| Formula | Space group | System | Functional | Remark | Result | lab value |
|---|---|---|---|---|---|---|
| Bi4Sb2Se3 | P-3m1 | - | HSE06+D3 | - | calculated minimum direct energy gap 0.880 eV | - |
| TaNi$_{6}$Sn | P4/mmm, no. 123 | +2% biaxial strain in the (110) plane | r²SCAN+rVV10 | - | cell volume per atom 12.5 Å³/atom | - |
| molybdenum diselenide/WSeTe vdW heterojunction | - | - | r²SCAN+rVV10 with HSE06 band edges | this method failed a lab check: barrier for holes | valence-band offset (WSeTe minus MoSe$_{2}$) 0.872 eV | - |
| Rb$_{2}$Pt$_{4}$SeS$_{5}$ | Cm, no. 8 | - | PET-OMat-S+D3(BJ) (machine-learned potential) | - | ΔE$_{f}$ -0.70 eV/atom | - |
| VN | P6$_{3}$/mmc, no. 194 | - | r²SCAN | - | cell volume per atom 8.8 Å³/atom | VN (Fm-3m): volume = 8.77 Å³/atom (diffraction) |
| ordered CdSe$_{0.5}$S$_{0.5}$ | I$\bar{4}$2d, no. 122 | carriers: both | PBEsol, with the gap widened to HSE06's | - | high-frequency dielectric constant with the band gap corrected to the HSE06 value 5.8; static dielectric constant with the band gap corrected to the HSE06 value 9.7 | - |
| Ta$_{4}$SnC$_{2}$As | P$\bar{6}$m2, no. 187 | - | WC | - | DOS near E$_{F}$ (about ±0.2 eV) 0.400 states/eV per atom | - |
| Rb$_{2}$Se$_{2}$ | P$\bar{6}$2m, no. 189 | antimony substitutional on selenium, site 4h at 1/3 2/3 0.2 | r²SCAN+rVV10 with HSE06 band edges | - | FWHM at 300 K of the luminescence from hole capture by a centre of charge -1 0.31 eV | - |
| Cu$_{3}$PdO$_{6}$ | P2/m, no. 10 | - | r²SCAN | - | density of states at the Fermi level 0.24 per eV per atom | - |
| PuNBr | P4/nmm, no. 129 | - | r²SCAN+rVV10 | - | ab-plane hole mass 3.6 m_0; hole eff. mass (c direction) 20 m_0 | - |
| Pmmn copper monotelluride (001)/P2$_{1}$2$_{1}$2$_{1}$ rubidium pentasulfide (001) junction | - | - | r²SCAN+rVV10 | this method failed a lab check: work of separation | ideal work of separation (W$_{sep}$) 0.256 J/m^2 | - |
| Sr$_{2}$GdTaO$_{6}$ | C2/m, no. 12 | - | r²SCAN | - | magnetic moment per atom 0.70 μ_B/atom | - |
| RaNiO$_{3}$ | P6$_{3}$/mmc, no. 194 | - | r²SCAN+U | - | magnetic moment per atom 0.00 μ_B/atom | - |
| AgIrTeO$_{6}$ | P$\bar{3}$1c, no. 163 | at 600 K | r²SCAN | - | phonon thermal conductivity (κ$_{ph}$) 2.8 W/(m·K); isotope-pure lattice thermal conductivity (LTC) 2.8 W/(m·K); lattice thermal conductivity at a grain size of 100 nm 2.3 W/(m·K); lattice contribution to the thermal diffusivity 0.95 mm²/s; isochoric volumetric heat capacity 2.99 MJ/(m³ K); heat-capacity-weighted relative anharmonic linewidth (% of phonon frequency) 4.3 | - |
| Sc$_{2}$Ni$_{2}$Sn | Immm, no. 71 | - | r²SCAN | - | B$_{0}$ 114 GPa | - |
| TiVTe$_{4}$ | C2/m, no. 12 | - | r²SCAN+rVV10 | - | distance between the nearest vanadium and tellurium atoms 2.73 Å; distance between the nearest titanium and tellurium atoms 2.75 Å | - |
| Li2Ca2US6 | C2/m | - | r²SCAN | - | uranium 6d occupation number per atom 3.0; uranium 5f occupation number per atom 2.8; occupied U 5f band centre relative to the VBM -0.99 eV; sulfur 3p occupation number per atom 4.8; occupied S 3p band centre relative to the VBM -1.49 eV | - |
| CsSrIrH$_{6}$ | P312, no. 149 | - | r²SCAN | - | E$_{hull}$ 94 meV per atom; atomisation energy per atom 3.12 eV/atom; theoretical density 4.20 g cm⁻³; SOC-corrected formation energy -0.496 eV/atom | - |
| Cs$_{2}$K$_{3}$NaCl$_{6}$ | C2/m, no. 12 | - | HSE | - | calculated smallest direct gap 6.25 eV; calculated band gap with SOC 6.23 eV | - |
| amorphous (HfO$_{2}$)$_{0.802}$(Y$_{2}$O$_{3}$)$_{0.198}$ | - | - | r²SCAN with HSE06's shift | a learned potential made the glass | calculated Tauc gap 5.451 eV; index of refraction at 633 nm 2.062 | - |
| CuNiCoS4 | Imma | - | r²SCAN | - | ΔE$_{f}$ -0.49 eV/atom | - |
| ordered YTe$_{0.25}$S$_{0.75}$ | P6$_{3}$/mmc, no. 194 | - | r²SCAN | - | ratio of absorption cross-section to particle volume for a small sphere suspended in water at wavelengths of 400 to 700 nm 45 μm²/μm³; ratio of absorption cross-section to particle volume for a small sphere suspended in water at wavelengths of 700 to 1350 nm 5.2 μm²/μm³ | - |
| Cu$_{2}$Ag$_{2}$Au$_{3}$ | Cmmm, no. 65 | - | r²SCAN | - | interband imaginary permittivity ε″ at 3 eV 6.5; interband imaginary permittivity ε″ at 5 eV 4.2 | - |
| RbPt2S3 | R-3m | Br on S's site | r²SCAN with HSE06 band edges | - | ZPL energy for hole capture by the 0 charge state 1.23 eV; d$_{FC}$ (hole capture, initial charge state 0) 0.47 eV; ⟨ħω⟩ (h⁺ capture, initial q = 0) 23 meV; lower bound on the electron–phonon coupling strength (Huang–Rhys S) for hole capture at defect charge 0 20.3; classical barrier for nonradiative hole capture in charge state 0 0.30 eV; peak emission energy E$_{em}$ for hole capture at charge 0 (if radiative) 0.75 eV | - |
| Ba$_{2}$NiF$_{6}$ | P$\bar{3}$m1, no. 164 | - | HSE | - | ΔE$_{f}$ -3.51 eV/atom | - |
| Ge$_{3}$MoF$_{9}$ | Cc, no. 9 | - | r²SCAN+U | - | E$_{hull}$ 47 meV per atom; theoretical density 3.60 g cm⁻³ | - |
| Ca$_{3}$AuIn$_{3}$Ge$_{2}$ | P$\bar{6}$2m, no. 189 | - | PBEsol with spin–orbit coupling | - | resistivity ρ at 300 K 24.0 μΩ-cm | - |
| ordered GeS$_{0.25}$Se$_{0.25}$Te$_{0.5}$ | C2/m, no. 12 | - | SevenNet-0 (machine-learned potential) | - | softest optical mode frequency at q = 0 (negative if unstable) -116.5 cm-1 | - |
| Ag3GeS4 | I-42m | - | r²SCAN | - | unscreened Drude plasma frequency ħω_p 2.24 eV; smallest principal value of unscreened ħω_p 2.12 eV; ħω of the lowest plasmon 1.34 eV; transparency window width above the plasmon energy 0.00 eV; total solar absorptance of an opaque surface 74 %; daylight transmittance of a 10 nm film 87 % | - |
| Y$_{2}$Se$_{3}$ | Fddd, no. 70 | - | HSE06 with spin–orbit coupling | - | intrinsic Seebeck coefficient at 900 K with DOS scattering -398 μV/K | - |
| YCuSe$_{2}$ | C2/m, no. 12 | - | r²SCAN | - | constant-volume specific heat (Cv, 298 K) 0.309 J g⁻¹ K⁻¹ | - |
| Si$_{3}$As$_{4}$ | P6$_{3}$/m, no. 176 | - | HSE | - | cell volume per atom 24.6 Å³/atom | - |